According to r²SCAN with HSE06 band edges, N on Bi's site in DyNiBi in F-43m (in the growth that favours it most) has a defect formation energy of the 0 charge state for EF at the valence band edge of 4.95 eV, a defect formation energy of the -1 charge state for EF at the valence band edge of 5.01 eV, a defect formation energy of the -2 charge state for EF at the valence band edge of 5.26 eV, a defect formation energy of the -3 charge state for EF at the valence band edge of 5.64 eV and a defect formation energy of the -4 charge state for EF at the valence band edge of 6.04 eV. According to r²SCAN+rVV10, rhombohedral TiZr₃N₄ in #166 has an E_form of -2.0 eV per atom. At the r2SCAN meta-GGA level, monoclinic Rh₂MnNa₂S₆ in #12 shows a principal EFG component Vzz at the Na site of -0.36 ×10²¹ V/m², a η of the EFG at Na of 0.20, a magnitude of the Na quadrupole coupling constant of 0.901 MHz, a highest zero-field quadrupole resonance frequency of the Na nuclei of 0.454 MHz, a principal EFG component Vzz at the Mn site of 1.96 ×10²¹ V/m² and a η of the EFG at Mn of 0.93. According to r2SCAN meta-GGA, rhombohedral Sc₂GeN in #166 has a reflectance at 450 nm of 52 %, a reflectance at 550 nm of 54 %, a reflectance at 633 nm of 52 % and a reflectance at 650 nm of 52 %. According to PET-OMat-S (machine-learned potential), tetragonal ZnMgO₂ in #123 ((3+3) SL) has a Hill shear modulus of 82.75 GPa, a modulus of elasticity (Hill average) of 210.9 GPa, a Poisson's ratio (Voigt–Reuss–Hill average) of 0.274, a longitudinal sound velocity vl (polycrystalline) of 7.237 km/s, a shear sound speed (polycrystalline) of 4.035 km/s and an elastic Debye temperature θD of 622.1 K. At the mBEEF level, WRu3Si4 in R3 (on the lattice of WRu3Ge4) shows an average DOS within approximately ±0.2 eV of the Fermi level of 0.604 states/eV per atom. At the r2SCAN meta-GGA level, the (110) face of monoclinic MoGd₂O₆ (O termination above O, O, Mo, 2 O, Gd and O) shows an isotropic part of the surface stress tensor (positive for tension) of 0.6 N/m. At the GGA-PBEsol level, monoclinic Al₂In₃Sc₃N₈ in #10 (uniaxial [010] strain of -1%) shows a static k value of 50. At the r2SCAN meta-GGA level, tetragonal Han purple in #139 shows a modulus of elasticity in shear of 32 GPa and a Young's modulus E of 84 GPa. According to r²SCAN+U+rVV10 shifted to the HSE06 gap, cubic FeRbCs₂Cl₆ in #225 has a direct optical absorption onset E_onset at 10 μm⁻¹ of 3.75 eV, an α at 589 nm (direct transitions only) of 0.00 per μm and an ideal PCE at 0.5 μm absorber thickness (direct transitions only) of 1.1 %. According to r2SCAN meta-GGA, orthorhombic IrCoMg₂As₂ in #72 has a Fermi-level DOS projected onto Co 3d orbitals (per eV per Co atom) of 0.56, a Fermi-level DOS projected onto Ir 5d orbitals (per eV per Ir atom) of 0.38, a Fermi-level DOS projected onto As 4s orbitals (per eV per As atom) of 0.019 and a Fermi-level DOS projected onto As 4p orbitals (per eV per As atom) of 0.30. At the HSE06 hybrid DFT level, trigonal Os₂NaCs₃O₈ in #164 shows a calculated bandgap energy of 2.5 eV. At the r2SCAN meta-GGA level, a Mg-for-Cu substitution (Mg_{Cu}) (site 1 of 2) in orthorhombic AlInCu₂O₄ in #51 (1 of 8 replaced) shows a ΔE_sub of -0.9 eV. At the HSE06 hybrid DFT level, the (010) face of monoclinic Al₄La₃Ge₂ in #12 (t_film = 8.6 Å) shows an E_vac − EF of 3.9 eV. According to HSE06 hybrid DFT, a Lu-for-Hf substitution adjacent to a Lu-for-Hf substitution (Lu_{Hf}–Lu_{Hf}) in monoclinic hafnium oxide has a pair binding energy (Lu_{Hf}⁻ + Lu_{Hf}⁻ ⇌ (Lu_{Hf}-Lu_{Hf})²⁻, positive = bound) of -0.19 eV. At the r2SCAN meta-GGA level, the (101) face of tetragonal InAg₂BSe₄ in #82 (Ag termination above Se, from the bulk band edges) shows a valence band maximum below the vacuum level of 5.4 eV. According to r²SCAN and r²SCAN+rVV10, hexagonal hafnium disulfide in #194 (remark: has imaginary modes) has a highest polar LO phonon frequency of 329 cm⁻¹. According to r²SCAN+rVV10 with HSE06 band edges, the Si (110)/ZnSe (110) heterojunction has a band offset VBM(Si) − VBM(ZnSe) of 0.74 eV and a band offset CBM(Si) − CBM(ZnSe) of -0.49 eV. Measurements on the interface of Si with ZnSe find a valence band offset of 1.25 eV (Si's edge is the higher, Si overlayer on f substrate, photoemission) and a conduction band offset of 0.22 eV (in size, amorphous Si on cleaved ZnSe, photoemission). At the TASK level, B3N2As in R32 shows a hole effective mass mh* harmonically averaged over directions of 1.061 m0. According to r2SCAN meta-GGA, monoclinic In₃Ti₂Sc₄N₃ in #15 has a mean atomic volume of 16 A^3/atom. At the r²SCAN+rVV10 level, tetragonal PtFr₄O₄ in #87 shows an E_form of -1.2 eV per atom. According to r2SCAN meta-GGA, rhombohedral RbCuC₂O₆ in #148 has a minimum carbon–oxygen bond distance d_min of 1.28 Å, a minimum copper–oxygen bond distance d_min of 2.00 Å and a minimum rubidium–oxygen bond distance d_min of 2.84 Å. According to r²SCAN+rVV10, Pb₃O₄ (100) on a Ge (110) substrate has an interface separation energy of 1.83 J m-2, a shortest interatomic distance across the interface of 1.77 Å and an interface dipole potential step ΔV of 0.54 eV. At the r²SCAN+U level, tetragonal CdCuF₄ in #140 shows a max. atomic-sphere spin moment ms of 0.79 μB and an altermagnetic stabilisation energy, min E_other − min EAM of -1.1 meV per magnetic atom. At the r2SCAN meta-GGA level, tetragonal AuPt₅La₈ in #82 shows a La 5d orbital occupancy per atom of 2.1, a centroid of the occupied La 5d PDOS (EF = 0) of -2.43 eV, a La 4f orbital occupancy per atom of 0.2, a centroid of the occupied La 4f PDOS (EF = 0) of -2.36 eV, a Pt 5d orbital occupancy per atom of 8.9 and a centroid of the occupied Pt 5d PDOS (EF = 0) of -3.64 eV. At the r2SCAN meta-GGA level, hexagonal SnPdHo in #189 shows a mean atomic volume of 21 A^3/atom. In experiments on SnPdHo (Pnma), the volume is 21.37 Å³/atom (diffraction). At the r2SCAN meta-GGA level, TbRu3B2 in P6/mmm shows a superconducting transition temperature for μ* = 0.10 without 4f moments of 4.5 K and a superconducting transition temperature for μ* = 0.16 without 4f moments of 2.2 K. At the r2SCAN meta-GGA level, tetragonal CoFe₄ in #87 shows a ρλ along the worst axis of 10.7 ×10⁻¹⁶ Ω m² and a spin polarization of the current of 61 %. At the r2SCAN meta-GGA level, L12 LaPd3 in Pm-3m shows an average imaginary part of the interband relative permittivity (800–2500 nm) of 0.05. According to r²SCAN+rVV10, C12H16N2O in P-1 has an energy above hull (E_hull) of 179 meV/atom, a cohesive energy (E_coh) of 4.70 eV per atom and a density of 1.27 g/cm3. At the r2SCAN meta-GGA level, the Si(2p) photoemission peak of cubic magnesium silicide (reference: silicon, in space group 227) shows a binding energy relative to the valence band maximum of 97.93 eV, a core-level shift (CLS) of -0.86 eV, an initial-state shift of -0.78 eV and a core-level shift due to final-state effects of -0.08 eV. At the r²SCAN+rVV10 level, triclinic prilocaine in #2 shows a minimum hydrogen–nitrogen bond distance d_min of 1.03 Å, a minimum carbon–hydrogen bond distance d_min of 1.08 Å, a minimum carbon–oxygen bond distance d_min of 1.24 Å, a minimum carbon–nitrogen bond distance d_min of 1.35 Å and a distance between nearest carbon atoms of 1.38 Å.